- orthorhombic NbPS (Immm): DFT (r2SCAN) average volume per atom 16.4 A^3/atom; vs measured: volume = 16.08 Å³/atom (diffraction)
- BaSiO2(OH)2 (Fdd2): DFT (r2SCAN) calculated E_gap 5.66 eV